{"formula": "Rb2Co(H2P2O7)2·2H2O", "sg": "P-1", "xc": "r2SCAN+U", "Rb RMS displacement per axis at 298 K [Å]": 0.161, "Co RMS displacement per axis at 298 K [Å]": 0.112, "H RMS displacement per axis at 298 K [Å]": 0.177, "P RMS displacement per axis at 298 K [Å]": 0.113, "O RMS displacement per axis at 298 K [Å]": 0.143}
{"formula": "GaAl3Au2V2", "sg": "Fmmm, no. 69", "xc": "r2SCAN meta-GGA", "density of electronic states g(E) within roughly 0.2 eV on either side of the Fermi level [states/eV per atom]": 0.444}
{"formula": "InCd2CuSe4", "sg": "I-42m, no. 121", "xc": "HSE06 hybrid DFT", "calculated band-gap energy [eV]": 1.04, "experimental value": "InCd2CuSe4 (alloy, F-43m): band gap 1.05 eV"}
{"formula": "Pt2NiLa4", "sg": "C2/m, no. 12", "xc": "r2SCAN meta-GGA", "bulk modulus B0 [GPa]": 49}
{"formula": "ULi3N3", "sg": "P-31m, no. 162", "xc": "HSE06 hybrid DFT", "average volume per atom [A^3/atom]": 11.4}
{"formula": "Mn5O9F", "sg": "P1, no. 1", "xc": "r2SCAN+U+rVV10", "shear elastic modulus [GPa]": 48.9, "modulus of elasticity [GPa]": 120, "Poisson's ratio σ": 0.23, "theoretical density [g/cm3]": 4.54, "bulk modulus of elasticity [GPa]": 44.4, "universal elastic anisotropy index": 10}
{"formula": "Rb2Ni(H2P2O7)2·2H2O", "sg": "P-1, no. 2", "xc": "r2SCAN+U", "Nv at room temperature [per cm³]": 9e+20, "E(VB) − E(VB−1) in the spin channel of the valence-band maximum [eV]": 0.01, "energy separation between the spin-up and spin-down valence-band maxima [eV]": 0.00}
{"formula": "NiLa4LiO8", "sg": "Cmmm, no. 65", "xc": "r2SCAN+U", "average QTAIM atomic volume of Li [Å3]": 2.6, "average QTAIM atomic volume of La [Å3]": 17.6, "average QTAIM atomic volume of Ni [Å3]": 7.2, "average QTAIM atomic volume of O [Å3]": 12.7}
{"formula": "Sc2RhSi2", "sg": "P4/mbm", "xc": "r2SCAN meta-GGA", "Drude plasma energy ħΩ_p [eV]": 3.26, "root-mean-square Fermi velocity [×10⁵ m/s]": 3.43, "ρ0λ product [×10⁻¹⁶ Ω m²]": 16.4, "minimum plasma energy ħω_p [eV]": 2.83, "Drude plasma energy (maximum over directions) [eV]": 3.98, "product of bulk resistivity and mean free path (ρ0λ) along the optimal axis [×10⁻¹⁶ Ω m²]": 11.0}
{"formula": "Ba2Pt4Ga3Sn", "sg": "P-4m2", "xc": "r2SCAN meta-GGA", "N(EF) [per eV per atom]": 0.51}
{"formula": "Zn2BaO3", "sg": "Immm, no. 71", "case": "(0 1 0) surface", "xc": "r2SCAN+rVV10", "E_surf [J/m²]": 1.02}
{"formula": "post-perovskite MgGeO3", "sg": "Cmcm, no. 63", "case": "germanium on the magnesium site (Ge_Mg)", "xc": "HSE06 hybrid DFT", "remark": "further charges may be stable", "(0/+2) transition level above the valence band [eV]": 2.86, "(0/+2) transition level below the conduction band [eV]": 1.87}
{"formula": "Ti2S", "sg": "P-3m1, no. 164", "xc": "HSE12+SOC", "remark": "doubtful", "mean Fermi speed [10⁵ m/s]": 2.832}
{"formula": "HfAu2BaSe4", "sg": "I222, no. 23", "case": "fixed BaAg2HfSe4 cell", "xc": "PET-OMAD-S (machine-learned potential)", "Voigt–Reuss–Hill shear modulus [GPa]": 6.05, "VRH Young's modulus [GPa]": 17.20, "ν_VRH": 0.422, "polycrystalline longitudinal sound velocity [km/s]": 2.380, "polycrystalline shear wave velocity [km/s]": 0.875, "θD^el [K]": 98.66}
{"formula": "Mg2KGaS4", "sg": "I-42m", "xc": "PBE0", "calculated min. direct gap [eV]": 4.509}
{"formula": "SnCo3O8", "sg": "P63mc, no. 186", "xc": "r2SCAN+U", "zz component of the Co electric-field-gradient tensor in its principal axis system [×10²¹ V/m²]": -18.5, "electric field gradient asymmetry η at the cobalt nucleus": 0.01, "magnitude of the Co quadrupole coupling constant [MHz]": 188, "Co NQR frequency ν_NQR (highest line) [MHz]": 40.3, "zz component of the Sn electric-field-gradient tensor in its principal axis system [×10²¹ V/m²]": -7.03, "electric field gradient asymmetry η at the tin nucleus": 0.00}
{"formula": "Ge", "case": "fluorine interstitial next to a substitutional indium atom (F_i–In_Ge)", "xc": "r2SCAN meta-GGA", "(-2/0) transition level above the valence band [eV]": 0.35}
{"formula": "Cs2AgCmI6", "sg": "Fm-3m, no. 225", "xc": "r2SCAN+rVV10 shifted to the HSE06 gap", "photon energy at which the direct absorption coefficient reaches 10 μm⁻¹ [eV]": 4.57, "direct optical absorption coefficient α at λ = 589 nm [per μm]": 0.00, "photovoltaic efficiency limit of a 0.5 μm film from direct optical transitions [%]": 0.2}
{"formula": "Cu2O5Se", "sg": "C2/c, no. 15", "xc": "r2SCAN meta-GGA", "calculated band-gap energy [eV]": 0.92}
{"formula": "Ru4MoSc3", "sg": "P4/mmm, no. 123", "xc": "r2SCAN meta-GGA", "formation energy from the elements [eV/atom]": -0.46}
{"formula": "1T-HfSe2", "sg": "P-3m1, no. 164", "xc": "r2SCAN+rVV10", "pressure coefficient dω/dp of the highest optical phonon [cm-1/GPa]": 2.4, "−∂ln ν/∂ln V for the topmost phonon mode": 0.31, "γ_min for phonon modes with ω ≥ 50 cm-1": 0.31, "bulk modulus [GPa]": 29}
{"formula": "NbTi4N5", "sg": "R-3m, no. 166", "xc": "r2SCAN meta-GGA", "bulk modulus B0 [GPa]": 302}
{"formula": "FeAsP", "sg": "Pmn21, no. 31", "xc": "r2SCAN meta-GGA", "distance between the nearest iron and phosphorus atoms [Å]": 2.23, "distance between the nearest iron and arsenic atoms [Å]": 2.37}
{"formula": "MnAmS3", "sg": "Pnma", "xc": "r2SCAN meta-GGA", "Drude plasma energy ħΩ_p [eV]": 1.18, "root-mean-square Fermi velocity [×10⁵ m/s]": 1.46, "ρ0λ product [×10⁻¹⁶ Ω m²]": 56.7, "minimum plasma energy ħω_p [eV]": 1.13, "Drude plasma energy (maximum over directions) [eV]": 1.20, "product of bulk resistivity and mean free path (ρ0λ) along the optimal axis [×10⁻¹⁶ Ω m²]": 52.7}
{"formula": "HgO2", "sg": "Pa-3, no. 205", "case": "under 5 GPa pressure", "xc": "HSE06 hybrid DFT", "frequency of the lowest Γ-point optical mode (negative values denote imaginary frequencies) [cm⁻¹]": 45.49}
{"formula": "InIrCu2", "sg": "P4/mmm, no. 123", "xc": "r2SCAN meta-GGA", "magnitude of the In quadrupole coupling constant [MHz]": 235, "In NQR frequency ν_NQR (highest line) [MHz]": 39.2}
{"formula": "C22H24N2O8", "sg": "P-1, no. 2", "xc": "r2SCAN with spin–orbit coupling", "spin splitting of the valence band [meV]": 0.00, "spin-splitting parameter α of the valence band [eV Å]": 0.00, "conduction-band spin splitting [meV]": 0.00, "linear spin-splitting coefficient of the conduction band [eV Å]": 0.00}
{"formula": "Ti3V2WP6O24", "sg": "R3, no. 146", "xc": "HSE06 hybrid DFT", "largest absolute integrated magnetization in any V atomic sphere [μB]": 2.35, "largest absolute integrated magnetization in any W atomic sphere [μB]": 1.39, "largest absolute integrated magnetization in any Ti atomic sphere [μB]": 0.69}
{"formula": "MnFeIr2Co2In2", "sg": "P-4m2", "case": "P-4m2 order with 67% unlike pairs", "xc": "vdW-DF2", "density of electronic states g(E) within roughly 0.4 eV on either side of the Fermi level [states/eV per atom]": 0.693, "spin polarisation of the electronic states near the Fermi level [%]": 1.42, "largest atomic spin magnetic moment [μB]": 3.367}
{"formula": "CdAgCsTe2", "sg": "I-4m2, no. 119", "xc": "r2SCAN meta-GGA", "static k value": 12.4}
{"formula": "Ni3MnSe4", "sg": "P-43m, no. 215", "case": "sulfur-on-selenium substitution (S_Se), 1 of 16 replaced", "xc": "GAM", "remark": "doubtful: the average over energy may be far from the value at the Fermi level itself, and can even change the other way", "density of electronic states g(E) within roughly 0.4 eV on either side of the Fermi level [states/eV per atom]": 0.732}
{"formula": "Cs2AgBr", "sg": "R3m", "xc": "DFT (PBEsol)", "formation energy from the elements [eV/atom]": -0.80}